compound & symmetry & system & functional & remark & result & observed \\
\hline
CdMnH$_{2}$F$_{8}$ & C2/m & - & r2SCAN+U+rVV10 & - & depth of the opposite-spin VBM below the overall VBM 0.40 eV; width of the fully spin-polarized energy window above the CBM 0.61 eV & - \\
Pt$_{4}$Sn & I4/m & - & r²SCAN & without LO-TO splitting & highest phonon wavenumber at q = 0 (without LO–TO splitting) 153 cm^-1 & - \\
Si(100) with a K$_{2}$O(111) overlayer, lattice match 4 & - & - & r2SCAN+rVV10 & - & work of separation (WoS) 0.491 J/m2; shortest interfacial contact distance 3.19 Å; interface dipole potential step ΔV -2.84 eV & - \\
Si$_{6}$GeCSn$_{4}$ & C2 & biaxially strained by -1.2% in the (001) plane & PET-MAD-S 1.6 (machine-learned potential) & - & mean atomic volume 22.4 Å³ per atom & - \\
ZrTiS$_{4}$Br$_{4}$ & C2 & - & rev-vdW-DF2 & - & lowest zone-center optical phonon frequency (negative if imaginary) 68.97 cm^-1 & - \\
alpha-lithium antimonide & - & - & r²SCAN & - & mean atomic volume 19.9 Å³ per atom & volume 19.88 Å³/atom (diffraction) \\
CaNiIrGe$_{2}$ & I$\bar{4}$m2 & - & r²SCAN & - & ΔH$_{f}$ -0.62 eV per atom & - \\
Ba$_{6}$Pd$_{2}$HBr$_{3}$ & C2/m & - & r2SCAN+rVV10 & - & V$_{zz}$(H) -0.03 ×10²¹ V/m² & - \\
LaIrPtGa$_{5}$ & Imm2 & - & r²SCAN & - & C$_{44}$ 38.9 GPa; C$_{55}$ 36.8 GPa; C$_{66}$ 57.0 GPa & - \\
Li$_{4}$PaO$_{5}$ & I4/m & - & r²SCAN & - & nearest-neighbour Li–O distance 2.02 Å; nearest-neighbour Pa–O distance 2.09 Å & - \\
In$_{7}$AlAs$_{8}$ & F$\bar{4}$3m & - & r2SCAN+rVV10 and r2SCAN & - & strongest IR peak position 219 cm^-1; integrated intensity of the strongest infrared absorption band 1312 km/mol; total integrated IR intensity 3652 km/mol; highest longitudinal-optic (LO) polar mode frequency 327 cm^-1 & - \\
lanthanum fluorosulfide(11$\bar{2}$0) & P$\bar{6}$m2 & 16.4 Å thick layer & DFT-LDA & - & calculated lowest direct band-gap energy E$_{dir}$ 1.631 eV & bulk LaSF (P4/nmm): band gap 2.71 eV (powder, diffuse reflectance) \\
Ni$_{7}$PtSn$_{8}$ & P$\bar{3}$m1 & - & r²SCAN & - & K$_{0}$ 128 GPa & - \\
Al$_{2}$SbAs & P$\bar{4}$m2 & - & r²SCAN & - & average static dielectric constant 11.0; average polar optical phonon energy ħω_po 45 meV; mean energy of the phonon modes ⟨E$_{ph}$⟩ 27 meV & - \\
Cr$_{23}$C$_{6}$ & Fm$\bar{3}$m & lead dopant on a chromium site (4-fold site), substitution level 1/23 & r²SCAN & - & near-Fermi-level density of states (DOS, window half-width ≈ 0.4 eV) 0.837 states/eV per atom & - \\
Cr$_{2}$Fe$_{21}$B$_{6}$ & Fm$\bar{3}$m & - & r²SCAN & - & ΔH$_{f}$ -0.12 eV per atom & - \\
MgZnSe$_{2}$ & R3m & electron carriers & HSE06 + SOC & - & thermoelectric power (TEP) at 900 K with doping of 1e+18 per cubic centimetre -408 uV/K; thermoelectric power (TEP) at 900 K with doping of 1e+19 per cubic centimetre -218 uV/K; thermoelectric power (TEP) at 900 K with doping of 1e+20 per cubic centimetre -76 uV/K & - \\
vanadium(III) oxyfluoride & P2/m & - & r2SCAN+U & - & energy above the ground-state hull 44 meV atom⁻¹; density 4.34 g/cc & VOF (rutile, P42/mnm): density 4.46 g/cm³ (directly observed density) \\
epsilon-cobalt monosilicide & - & - & HSE06+D3 & - & magnetization M 0.50 μ_B/atom & - \\
BaNiBr$_{6}$ & R$\bar{3}$m & - & GGA-PBEsol & - & lowest zone-center optical phonon frequency (negative if imaginary) -27.06 cm^-1 & - \\
ZnBe$_{2}$F$_{6}$ & C2/c & - & r²SCAN & - & nearest-neighbour Be–F distance 1.52 Å; nearest-neighbour Zn–F distance 1.94 Å & - \\
Ca$_{2}$MgIr$_{4}$P$_{3}$ & P$\bar{4}$m2 & - & r²SCAN & - & Ca 3d PDOS at E$_{F}$ (states/eV/Ca atom) 0.23; Ir 5d PDOS at E$_{F}$ (states/eV/Ir atom) 0.36; P 3p PDOS at E$_{F}$ (states/eV/P atom) 0.30 & - \\
Ta$_{2}$Nb$_{4}$As$_{3}$N$_{3}$ & Cm & - & PET-OMAD-S (machine-learned potential) & - & mean atomic volume 13.9 Å³ per atom & - \\
TiGe2 & Cmcm & - & r²SCAN & - & ε$_{1}$ at 633 nm 10; ε$_{2}$ at 633 nm 29 & - \\